Task: estimate the PBEsol on HSE06 bands + spin-orbit coupling result for SSeZn<sub>2</sub> (space group P3m1) (ε<sub>biax</sub> = -0.8% in the (0001) plane).
Answer: directionally averaged electron mobility at room temperature 511.9 cm²/(V s), mean electron mobility in the plane of strain at room temperature 502.6 cm²/(V s), electron drift mobility at room temperature, perpendicular to the strain plane 530.4 cm²/(V s), isotropically averaged hole mobility (T = 300 K) 83.46 cm²/(V s), average hole mobility in the strained plane at room temperature 110.9 cm²/(V s) and hole drift mobility perpendicular to the plane of strain (T = 300 K) 28.59 cm²/(V s)

Q: What does PBEsol on HSE06 bands + spin-orbit coupling give for rocksalt SeSr?
A: The directionally averaged electron mobility at room temperature is 52.81 cm²/(V s).

Q: What does PBEsol on HSE06 bands + spin-orbit coupling give for BeSeTeZn (space group R3m) (ε<sub>biax</sub> = -2% in the (0001) plane)?
A: The directionally averaged electron mobility at room temperature is 913.5 cm²/(V s), the mean electron mobility in the plane of strain at room temperature is 879.7 cm²/(V s), the electron drift mobility at room temperature, perpendicular to the strain plane is 981.1 cm²/(V s), the isotropically averaged hole mobility (T = 300 K) is 293.9 cm²/(V s), the average hole mobility in the strained plane at room temperature is 387.3 cm²/(V s) and the hole drift mobility perpendicular to the plane of strain (T = 300 K) is 107.2 cm²/(V s).

Q: What does PBEsol on HSE06 bands + spin-orbit coupling give for Al<sub>2</sub>GaN<sub>4</sub>Sc (space group P-42m) (ε<sub>biax</sub> = +1.2% in the (001) plane)?
A: The directionally averaged electron mobility at room temperature is 671.3 cm²/(V s), the mean electron mobility in the plane of strain at room temperature is 635.7 cm²/(V s) and the electron drift mobility at room temperature, perpendicular to the strain plane is 742.5 cm²/(V s).

Q: What does PBEsol on HSE06 bands + spin-orbit coupling give for AlN<sub>2</sub>Sc (space group P4/mmm) (remark: doubtful)?
A: The directionally averaged electron mobility at room temperature is 437.8 cm²/(V s), the electron mobility (⊥ c, 300 K) is 626.4 cm²/(V s), the 300 K electron mobility along the crystallographic c-axis is 60.60 cm²/(V s), the μ<sub>n</sub> (∥ stress, 300 K) is 626.4 cm²/(V s) and the average electron mobility perpendicular to the stress at room temperature is 343.5 cm²/(V s).

Task: estimate the PBEsol on HSE06 bands + spin-orbit coupling result for zinc-blende InP (space group F-43m) (+2.4% uniaxial strain along [111]).
Answer: directionally averaged electron mobility at room temperature 3919 cm²/(V s), μ<sub>n</sub> (∥ stress, 300 K) 4109 cm²/(V s), average electron mobility perpendicular to the stress at room temperature 3823 cm²/(V s), isotropically averaged hole mobility (T = 300 K) 210.6 cm²/(V s), longitudinal hole mobility μ<sub>h</sub> (along the stress, T = 300 K) 88.10 cm²/(V s) and 300 K mobility of holes averaged over directions perpendicular to the stress 271.9 cm²/(V s)
Experiment gives unstrained InP (F-43m) an electron mobility of 5400 cm²/(V s) (300 K, handbook's upper value for pure samples). Experiment gives unstrained InP (cubic, F-43m) a hole mobility of 150 cm²/(V s) (300 K).

Task: estimate the PBEsol on HSE06 bands + spin-orbit coupling result for 2H-SnS2 (space group P-3m1).
Answer: directionally averaged electron mobility at room temperature 74.48 cm²/(V s), electron mobility (⊥ c, 300 K) 78.91 cm²/(V s), 300 K electron mobility along the crystallographic c-axis 65.62 cm²/(V s), mean electron mobility in the plane of strain at room temperature 78.91 cm²/(V s), electron drift mobility at room temperature, perpendicular to the strain plane 65.62 cm²/(V s) and isotropically averaged hole mobility (T = 300 K) 17.26 cm²/(V s)
Experiment gives it an electron mobility of 50 cm²/(V s) (single crystal), an electron mobility of 46 cm²/(V s) (single crystal, 298 K, n-type, vapor transport, annealed 500 C in <1 atm sulfur) and an electron mobility of 46 cm²/(V s) (single crystal, 298 K, n-type, vapor transport, annealed 500 C in sulfur).

Q: What does PBEsol on HSE06 bands + spin-orbit coupling give for cubic BN?
A: The directionally averaged electron mobility at room temperature is 1154 cm²/(V s) and the isotropically averaged hole mobility (T = 300 K) is 345.6 cm²/(V s).
In the lab, it shows an electron mobility of 200 cm²/(V s) (zincblende, n-type, highest achieved, donor density 6e16 cm-3) and a hole mobility of 500 cm²/(V s) (cubic, 5e+18 carriers per cm³, Hall mobility, p-type).

Task: estimate the PBEsol on HSE06 bands + spin-orbit coupling result for wurtzite BP (ε<sub>biax</sub> = +0.8% in the (11-20) plane) (remark: doubtful).
Answer: directionally averaged electron mobility at room temperature 3368 cm²/(V s), mean electron mobility in the plane of strain at room temperature 3703 cm²/(V s), electron drift mobility at room temperature, perpendicular to the strain plane 2697 cm²/(V s), isotropically averaged hole mobility (T = 300 K) 2958 cm²/(V s) and average hole mobility in the strained plane at room temperature 1975 cm²/(V s)
In experiments on unstrained BP (F-43m), the electron mobility is 120 cm²/(V s) (300 K, drift mobility, purest material). In experiments on unstrained BP (sphalerite, low-temperature, F-43m), the hole mobility is 70 cm²/(V s) (298 K).

Task: estimate the PBEsol on HSE06 bands + spin-orbit coupling result for zincblende AsGa (space group F-43m) (at a pressure of 2 GPa).
Answer: directionally averaged electron mobility at room temperature 8115 cm²/(V s) and isotropically averaged hole mobility (T = 300 K) 446.5 cm²/(V s)
Measurements on AsGa (F-43m) at ambient pressure find an electron mobility of 8000 cm²/(V s) (295 K, Hall mobility) and a hole mobility of 400 cm²/(V s) (300 K, handbook's upper value for pure samples).

Task: estimate the PBEsol on HSE06 bands + spin-orbit coupling result for wurtzite AlN (space group P6<sub>3</sub>mc) (-0.75% axial strain in the [11-20] direction).
Answer: directionally averaged electron mobility at room temperature 802.6 cm²/(V s), μ<sub>n</sub> (∥ stress, 300 K) 910.8 cm²/(V s), average electron mobility perpendicular to the stress at room temperature 748.5 cm²/(V s), isotropically averaged hole mobility (T = 300 K) 64.28 cm²/(V s), longitudinal hole mobility μ<sub>h</sub> (along the stress, T = 300 K) 23.59 cm²/(V s) and 300 K mobility of holes averaged over directions perpendicular to the stress 84.63 cm²/(V s)
In experiments on unstrained AlN (P63mc), the electron mobility is 426 cm²/(V s). In experiments on unstrained AlN (wurtzite, P63mc), the hole mobility is 14 cm²/(V s) (300 K, intrinsic).

Q: What does PBEsol on HSE06 bands + spin-orbit coupling give for Janus SnSSe (space group P3m1) (+3% biaxial strain in the (0001) plane)?
A: The directionally averaged electron mobility at room temperature is 96.63 cm²/(V s), the mean electron mobility in the plane of strain at room temperature is 90.33 cm²/(V s), the electron drift mobility at room temperature, perpendicular to the strain plane is 109.2 cm²/(V s), the isotropically averaged hole mobility (T = 300 K) is 49.05 cm²/(V s), the average hole mobility in the strained plane at room temperature is 21.69 cm²/(V s) and the hole drift mobility perpendicular to the plane of strain (T = 300 K) is 103.8 cm²/(V s).

Task: estimate the PBEsol on HSE06 bands + spin-orbit coupling result for Mg<sub>3</sub>O<sub>4</sub>Zn (space group P4/mmm) (ε<sub>biax</sub> = -2.4% in the (001) plane).
Answer: directionally averaged electron mobility at room temperature 217.3 cm²/(V s), mean electron mobility in the plane of strain at room temperature 233.4 cm²/(V s) and electron drift mobility at room temperature, perpendicular to the strain plane 185.0 cm²/(V s)

Task: estimate the PBEsol on HSE06 bands + spin-orbit coupling result for GaInN<sub>2</sub> (space group R-3m).
Answer: directionally averaged electron mobility at room temperature 589.1 cm²/(V s), electron mobility (⊥ c, 300 K) 583.3 cm²/(V s), 300 K electron mobility along the crystallographic c-axis 600.6 cm²/(V s), μ<sub>n</sub> (∥ stress, 300 K) 600.6 cm²/(V s), average electron mobility perpendicular to the stress at room temperature 583.3 cm²/(V s) and isotropically averaged hole mobility (T = 300 K) 73.16 cm²/(V s)

Task: estimate the PBEsol on HSE06 bands + spin-orbit coupling result for AlN<sub>2</sub>Y (space group P3m1).
Answer: directionally averaged electron mobility at room temperature 355.2 cm²/(V s), electron mobility (⊥ c, 300 K) 397.1 cm²/(V s) and 300 K electron mobility along the crystallographic c-axis 271.3 cm²/(V s)

Q: What does PBEsol on HSE06 bands + spin-orbit coupling give for zincblende CdSe (space group F-43m)?
A: The directionally averaged electron mobility at room temperature is 748.5 cm²/(V s) and the isotropically averaged hole mobility (T = 300 K) is 50.08 cm²/(V s).
Experimentally, CdSe (F-43m) has an electron mobility of 500 cm²/(V s) (β, single crystal, 300 K, largest measured, nearly pure) and a hole mobility of 10 cm²/(V s) (zincblende, intrinsic).

Task: estimate the PBEsol on HSE06 bands + spin-orbit coupling result for Li<sub>2</sub>N<sub>2</sub>Zr (space group P-3m1) (ε<sub>biax</sub> = +0.8% in the (0001) plane).
Answer: directionally averaged electron mobility at room temperature 31.88 cm²/(V s), mean electron mobility in the plane of strain at room temperature 44.37 cm²/(V s), isotropically averaged hole mobility (T = 300 K) 74.36 cm²/(V s), average hole mobility in the strained plane at room temperature 98.83 cm²/(V s) and hole drift mobility perpendicular to the plane of strain (T = 300 K) 25.41 cm²/(V s)

Task: estimate the PBEsol on HSE06 bands + spin-orbit coupling result for zincblende CdTe (space group F-43m) (ε<sub>biax</sub> = +2.4% in the (001) plane).
Answer: directionally averaged electron mobility at room temperature 1279 cm²/(V s), mean electron mobility in the plane of strain at room temperature 1273 cm²/(V s), electron drift mobility at room temperature, perpendicular to the strain plane 1292 cm²/(V s), isotropically averaged hole mobility (T = 300 K) 145.7 cm²/(V s), average hole mobility in the strained plane at room temperature 118.4 cm²/(V s) and hole drift mobility perpendicular to the plane of strain (T = 300 K) 200.4 cm²/(V s)
Experiment gives unstrained CdTe (F-43m) a hole mobility of 100 cm²/(V s) (maximum value). Experiment gives unstrained CdTe (zincblende, F-43m) an electron mobility of 1100 cm²/(V s).

Q: What does PBEsol on HSE06 bands + spin-orbit coupling give for GaAlN2 (space group R3m)?
A: The directionally averaged electron mobility at room temperature is 1291 cm²/(V s), the electron mobility (⊥ c, 300 K) is 1287 cm²/(V s), the 300 K electron mobility along the crystallographic c-axis is 1300 cm²/(V s), the mean electron mobility in the plane of strain at room temperature is 1287 cm²/(V s), the electron drift mobility at room temperature, perpendicular to the strain plane is 1300 cm²/(V s) and the isotropically averaged hole mobility (T = 300 K) is 61.14 cm²/(V s).
Measurements on Al0.5Ga0.5N (alloy, P63mc) find an electron mobility of 33.6 cm²/(V s) (film, doped, 1.4e+18 carriers per cm³, 295 K, Hall mobility, van der Pauw Hall effect) and an electron mobility of 74 cm²/(V s) (film, 4.4e+18 carriers per cm³, n-type, Si-In co-doped). Measurements on Al0.5Ga0.5N (alloy, wurtzite, P63mc) find a hole mobility of 2.7 cm²/(V s) (film, 2.2e+17 carriers per cm³, p-type, Mg-doped, on AlN/sapphire template).

Task: estimate the PBEsol on HSE06 bands + spin-orbit coupling result for cubic AsB (space group F-43m) (ε<sub>biax</sub> = +1.6% in the (111) plane).
Answer: directionally averaged electron mobility at room temperature 1112 cm²/(V s), mean electron mobility in the plane of strain at room temperature 1185 cm²/(V s), electron drift mobility at room temperature, perpendicular to the strain plane 966.1 cm²/(V s), isotropically averaged hole mobility (T = 300 K) 4211 cm²/(V s), average hole mobility in the strained plane at room temperature 2164 cm²/(V s) and hole drift mobility perpendicular to the plane of strain (T = 300 K) 8305 cm²/(V s)

Q: What does PBEsol on HSE06 bands + spin-orbit coupling give for wurtzite InN (ε<sub>biax</sub> = +1.2% in the (0001) plane)?
A: The directionally averaged electron mobility at room temperature is 5063 cm²/(V s), the mean electron mobility in the plane of strain at room temperature is 5484 cm²/(V s), the electron drift mobility at room temperature, perpendicular to the strain plane is 4221 cm²/(V s), the isotropically averaged hole mobility (T = 300 K) is 53.81 cm²/(V s) and the hole drift mobility perpendicular to the plane of strain (T = 300 K) is 69.52 cm²/(V s).
In the lab, InN (wurtzite, P63mc) shows an electron mobility of 3200 cm²/(V s) (298 K, low doping). In the lab, unstrained InN (wurtzite, P63mc) shows a hole mobility of 30 cm²/(V s) (300 K).

Q: What does PBEsol on HSE06 bands + spin-orbit coupling give for GaAlP2 (space group P-4m2)?
A: The directionally averaged electron mobility at room temperature is 232.0 cm²/(V s), the electron mobility (⊥ c, 300 K) is 181.2 cm²/(V s), the 300 K electron mobility along the crystallographic c-axis is 333.6 cm²/(V s), the isotropically averaged hole mobility (T = 300 K) is 134.4 cm²/(V s) and the hole mobility within the (001) plane at room temperature is 137.2 cm²/(V s).

Task: estimate the PBEsol on HSE06 bands + spin-orbit coupling result for zincblende TeZn.
Answer: directionally averaged electron mobility at room temperature 1420 cm²/(V s), μ<sub>n</sub> (∥ stress, 300 K) 1420 cm²/(V s), average electron mobility perpendicular to the stress at room temperature 1420 cm²/(V s), isotropically averaged hole mobility (T = 300 K) 168.0 cm²/(V s), longitudinal hole mobility μ<sub>h</sub> (along the stress, T = 300 K) 168.0 cm²/(V s) and 300 K mobility of holes averaged over directions perpendicular to the stress 168.0 cm²/(V s)
As measured, it has an electron mobility of 340 cm²/(V s) (zincblende, 300 K) and a hole mobility of 100 cm²/(V s) (zinc blende, approximate).

Task: estimate the PBEsol on HSE06 bands + spin-orbit coupling result for delafossite AgInO2 (space group R-3m) (-0.5% biaxial strain in the (0001) plane).
Answer: directionally averaged electron mobility at room temperature 345.9 cm²/(V s), mean electron mobility in the plane of strain at room temperature 298.2 cm²/(V s), electron drift mobility at room temperature, perpendicular to the strain plane 441.4 cm²/(V s), isotropically averaged hole mobility (T = 300 K) 18.84 cm²/(V s), average hole mobility in the strained plane at room temperature 20.09 cm²/(V s) and hole drift mobility perpendicular to the plane of strain (T = 300 K) 16.36 cm²/(V s)
In the lab, AgInO2 (delafossite, R-3m) shows an electron mobility of 1.4 cm²/(V s) (film, 3.3e+20 carriers per cm³, 298 K, Hall mobility, Sn-doped, degenerate n-type).

Task: estimate the PBEsol on HSE06 bands + spin-orbit coupling result for MgSSeZn (space group P3m1).
Answer: directionally averaged electron mobility at room temperature 304.3 cm²/(V s), electron mobility (⊥ c, 300 K) 309.9 cm²/(V s), 300 K electron mobility along the crystallographic c-axis 293.2 cm²/(V s), mean electron mobility in the plane of strain at room temperature 309.9 cm²/(V s), electron drift mobility at room temperature, perpendicular to the strain plane 293.2 cm²/(V s) and isotropically averaged hole mobility (T = 300 K) 22.41 cm²/(V s)

Q: What does PBEsol on HSE06 bands + spin-orbit coupling give for BeHgS<sub>2</sub> (space group R3m) (+2.4% axial strain in the [0001] direction)?
A: The directionally averaged electron mobility at room temperature is 303.2 cm²/(V s), the μ<sub>n</sub> (∥ stress, 300 K) is 433.1 cm²/(V s), the average electron mobility perpendicular to the stress at room temperature is 238.2 cm²/(V s), the isotropically averaged hole mobility (T = 300 K) is 23.09 cm²/(V s), the longitudinal hole mobility μ<sub>h</sub> (along the stress, T = 300 K) is 16.99 cm²/(V s) and the 300 K mobility of holes averaged over directions perpendicular to the stress is 26.13 cm²/(V s).

Task: estimate the PBEsol on HSE06 bands + spin-orbit coupling result for zincblende SZn (space group F-43m) (ε<sub>biax</sub> = -2% in the (001) plane).
Answer: directionally averaged electron mobility at room temperature 473.7 cm²/(V s), mean electron mobility in the plane of strain at room temperature 471.0 cm²/(V s), electron drift mobility at room temperature, perpendicular to the strain plane 479.1 cm²/(V s), isotropically averaged hole mobility (T = 300 K) 66.59 cm²/(V s), average hole mobility in the strained plane at room temperature 68.29 cm²/(V s) and hole drift mobility perpendicular to the plane of strain (T = 300 K) 63.17 cm²/(V s)
When unstrained SZn (cubic, F-43m) is measured, the electron mobility is 165 cm²/(V s) (300 K). When unstrained SZn (β, zincblende, F-43m) is measured, the hole mobility is 10 cm²/(V s).

Task: estimate the PBEsol on HSE06 bands + spin-orbit coupling result for rock-salt SrS (space group Fm-3m) (+1.5% biaxial strain in the (001) plane).
Answer: directionally averaged electron mobility at room temperature 49.47 cm²/(V s), mean electron mobility in the plane of strain at room temperature 51.76 cm²/(V s) and electron drift mobility at room temperature, perpendicular to the strain plane 44.91 cm²/(V s)

Q: What does PBEsol on HSE06 bands + spin-orbit coupling give for GaN<sub>3</sub>ScY (space group P3m1)?
A: The directionally averaged electron mobility at room temperature is 305.0 cm²/(V s), the electron mobility (⊥ c, 300 K) is 305.2 cm²/(V s), the 300 K electron mobility along the crystallographic c-axis is 304.5 cm²/(V s), the mean electron mobility in the plane of strain at room temperature is 305.2 cm²/(V s), the electron drift mobility at room temperature, perpendicular to the strain plane is 304.5 cm²/(V s) and the isotropically averaged hole mobility (T = 300 K) is 149.6 cm²/(V s).

Task: estimate the PBEsol on HSE06 bands + spin-orbit coupling result for AlSb (space group F-43m) (-1.5% axial strain in the [110] direction).
Answer: directionally averaged electron mobility at room temperature 385.4 cm²/(V s), μ<sub>n</sub> (∥ stress, 300 K) 312.0 cm²/(V s), average electron mobility perpendicular to the stress at room temperature 422.1 cm²/(V s), isotropically averaged hole mobility (T = 300 K) 861.9 cm²/(V s), longitudinal hole mobility μ<sub>h</sub> (along the stress, T = 300 K) 1566 cm²/(V s) and 300 K mobility of holes averaged over directions perpendicular to the stress 509.9 cm²/(V s)
In the lab, unstrained AlSb (ZnS type, F-43m) shows an electron mobility of 200 cm²/(V s). In the lab, unstrained AlSb (zincblende, F-43m) shows a hole mobility of 400 cm²/(V s) (300 K).